Computed values

[a learned potential, quasi-harmonic to first order, on a structure that the potential relaxed and DFT didn't] Ti5Ga3H (#193): α_L (directional avg., 300 K, ML potential) = 11.3 ppm/°C, average coefficient of linear thermal expansion between 300 and 1000 K from a machine-learned interatomic potential = 12.5 ppm/°C, average Grüneisen parameter at 300 K from a machine-learning potential = 1.69, thermal pressure coefficient at 300 K from a machine-learning potential = 4.18 MPa/K, a-axis CTE at 300 K (MLIP) = 9.1 ppm/°C, linear thermal expansion coefficient along the b axis at 300 K from a machine-learned potential = 9.1 ppm/°C
[PET-OMat-S+D3(BJ) (machine-learned potential)] Bi3SbTe6 (#8), sheet, number of layers: 2: energy of cleavage = 0.41 J/m²
[PET-OMat-S (machine-learned potential)] T2-MgAl2C2 (#164), [11-20] axis strained uniaxially by -1%: average lattice thermal conductivity at 300 K = 17.71 W/m·K, κ_L (⊥ c, 300 K) = 19.59 W/m·K, phonon thermal conductivity along the c-axis at 300 K = 13.94 W/m·K, isotropic average of the lattice thermal conductivity tensor at 300 K in the absence of isotopic disorder = 18.22 W/m·K
[DFT (PBE)] TiO2, (001) film, t ≈ 9 Å, outermost O atoms replaced with S: electron affinity χ = 5.16 eV
[DFT (r2SCAN)] Li2NiCoO4 (#74): theoretical density = 5.01 g/cm^3, atomisation energy per atom = 4.64 eV atom⁻¹, D(E_F) = 0.072 per eV per atom
[DFT (r2SCAN)] Ca2RhNbO6 (P21/m): volume = 11.7 Å³ per atom
[PBEsol] SiC: 4H-SiC with 3 N added and 1 C removed, structure b4375c: net change in energy since the start = -1.46 eV
[r²SCAN+rVV10] Rb3Au7 (Cmmm): theoretical density = 10.08 g/cm^3, energy relative to competing phases = -8 meV atom⁻¹, atomisation energy per atom = 3.17 eV atom⁻¹, D(E_F) = 0.22 per eV per atom
[WC+SOC] B2 RuAl, at 3 GPa: average DOS within approximately ±0.2 eV of the Fermi level = 0.749 states/eV per atom, mean Fermi velocity ⟨v_F⟩ = 5.717 10⁵ m/s
[DFT (LDA)] Ta2C (Fd-3m) (remark: doubtful: it includes the strain energy of another functional's geometry): formation energy = -0.48 eV atom⁻¹; vs expt.: Ta2C (P-3m1): formation enthalpy = -51 kcal/mol (298 K)
[DFT (r2SCAN)] ZrTaCN (#156): softest optical mode frequency at q = 0 (negative if unstable) = 164.0 1/cm, basal-plane resistivity due to electron-phonon scattering at 300 K = 30.94 μΩ·cm, ρ_c (phonon-limited, 300 K) = 15.91 μΩ·cm, e-ph coupling constant = 0.350, electronic mean free path at T = 300 K = 10.38 nm
[r²SCAN, of the electrons alone, at long wavelengths] alpha-SnS (Pnma): birefringence δ = 0.279, index of refraction (n) = 3.530; vs expt.: SnS (Pnma): refractive index = 3.6 (single crystal, doped, infrared reflectivity)
[MACE-MPA-0 (machine-learned potential)] VRuSi (#216): softest optical mode frequency at q = 0 (negative if unstable) = 235.2 1/cm
[the free ion's multiplets] Yb3O4Cl (#123): effective paramagnetic moment μ_eff of the isolated f-electron ion at 300 K = 4.5 μB
[r²SCAN+rVV10] ordered TlBr0.5Cl0.5 (#166): formation energy = -1.05 eV atom⁻¹
[Boltzmann equation in PET-MAD, on a structure that the potential relaxed and DFT didn't] Li2Th3As2O4 (#129), temperature: 300: mean lattice thermal conductivity κ_L at 300 K (BTE, machine learning potential) = 6.28 W/m·K, MLIP-BTE lattice thermal conductivity κ_L in the best-conducting direction at 300 K = 8.25 W/m·K, Boltzmann-transport lattice thermal conductivity κ_l along the poorest-conducting direction at 300 K from a machine-learned force field = 2.35 W/m·K, max-to-min anisotropy ratio of the phonon thermal conductivity at 300 K from BTE calculations with a machine-learned force field = 3.51, isotopically pure mean κ_L at 300 K (MLIP, BTE) = 6.43 W/m·K, mean relative phonon linewidth at 300 K (BTE, machine-learning potential) = 1.4 %
[DFT (r2SCAN)] Na2PdC2 (P-3m1): theoretical density = 3.27 g/cm^3, energy relative to competing phases = 20 meV atom⁻¹, atomisation energy per atom = 4.33 eV atom⁻¹
[r²SCAN] GaP, doped with 10^17.5 cm⁻³ C and 10^17.3 cm⁻³ S, grown at 1000 °C with anion share 0: E_A − E_V = 0.0392 eV, log₁₀(solubility/cm⁻³) = 16.99, dopant supersaturation = 0.142 eV
[DFT (PBE)] WS2 (#194), sheet, layer number N = 1: m_h* (harmonic average over directions) = 0.418 mₑ
[GW (G0W0@PBE)] Ga2AlAs3 (#119): theoretical VBM–CBM gap = 1.71 eV
[DFT (r2SCAN)] BaGe2 (Cmcm): volume = 29.0 Å³ per atom; vs expt.: BaGe2 (I41/amd): volume = 27.76 Å³/atom (diffraction)
[DFT (r2SCAN)] ZrNi4Zn (#216): formation energy = -0.40 eV atom⁻¹
[DFT (r2SCAN)] TaPt3 (#11): volume = 15.6 Å³ per atom; vs expt.: volume = 15.35 Å³/atom (diffraction)
[r²SCAN+rVV10] Na2ZrSe3 (#12): theoretical density = 4.40 g/cm^3, energy relative to competing phases = -81 meV atom⁻¹, atomisation energy per atom = 4.27 eV atom⁻¹